- La8PdSn2 [C2/m, no. 12]: r²SCAN main component Vzz of the EFG tensor at Pd -1.61 ×10²¹ V/m², EFG asymmetry parameter η at the Pd site 0.50, unsigned quadrupole coupling constant (QCC) of Pd 25.7 MHz, highest Pd NQR frequency 7.37 MHz, main component Vzz of the EFG tensor at Sn 6.09 ×10²¹ V/m², EFG asymmetry parameter η at the Sn site 0.54
- Mg4TeSe3 [R3m]: a hybrid's calculation of manganese's light (HSE06 ΔSCF on r²SCAN+U's structure, scaled to measurement) Eem(Mn²⁺) 2.22 eV
- Cu11Ga3 [Amm2, no. 38]: r²SCAN ρλ along the worst axis 12.1 ×10⁻¹⁶ Ω m²
- GdCu, thin film exposing the (110) face, thickness ≈ 12 Å, Ag substituted for the outermost Cu: HSE06 work function Φ 3.30 eV
- monoclinic ZrO2 [P21/c, no. 14], hydrogen in an interstitial position neighboring a hafnium substitutional on zirconium: r²SCAN E_bind (positive if bound) for (Hf_Zr–H_i) (q = +1) from Hf_Zr (q = 0) + H_i (q = +1) 0.01 eV, E_bind (positive if bound) for (Hf_Zr–H_i) (q = -1) from Hf_Zr (q = 0) + H_i (q = -1) 0.02 eV
- Ca2Cu4InSn3 [P-4m2, no. 115]: r²SCAN Fermi-level DOS including spin-orbit effects 0.37 per eV per atom
- CuPd5Se8 [F-43m, no. 216]: r²SCAN free-carrier plasma energy without interband screening 2.47 eV, lowest plasmon energy 18.71 eV, −ε1/ε2 at 633 nm 0.21, fraction of incident sunlight absorbed by an opaque specimen 43 %, T_vis of a 10 nm film 25 %, mean imaginary part of the interband dielectric function from 800 to 2500 nm 31
- NiRh3Ir [P-1, no. 2]: r²SCAN magnetization M 0.30 Bohr magnetons per atom
- Sr4Al6MoO16 [I-4m2, no. 119]: r²SCAN energy above the ground-state hull 9 meV/atom, cohesive energy 6.15 eV/atom, mass density 3.38 g cm⁻³
- CaMgSn [P21/m, no. 11]: r²SCAN+SOC r2SCAN Eg w/ SOC 0.07 eV
- Na3TcCl8 [C222, no. 21]: HSE06 calculated spin-resolved band gap (one channel) 3.30 eV
- BaMg2OsH8 [P42/mmc, no. 131], (102) facet, terminated by half a plane of H over Mg, from the bulk band edges: HSE06 CBM depth below vacuum 2.14 eV
- HgSnGeO5 [C2/c, no. 15]: r²SCAN shifted to the HSE06 gap n(589 nm) at 26° from c 1.95, n(589 nm) at 52° from the a axis 1.99, nb(589 nm) 2.08
- HgCdGeO4 [Cmcm, no. 63]: r²SCAN main component Vzz of the EFG tensor at Cd 3.98 ×10²¹ V/m², EFG asymmetry parameter η at the Cd site 0.17, main component Vzz of the EFG tensor at Ge 2.06 ×10²¹ V/m², unsigned quadrupole coupling constant (QCC) of Ge 9.74 MHz, highest Ge NQR frequency 1.62 MHz
- Cd5HgSe6 [P31m, no. 157], zinc substitutional on cadmium (site 2 of 2), on 1 of 15 sublattice sites: MACE-MPA-0 (machine-learned potential) substitution energy -0.09 eV
- Ca4Ag [I-42d, no. 122]: r²SCAN energy above the ground-state hull 51 meV/atom, cohesive energy 2.33 eV/atom, mass density 2.37 g cm⁻³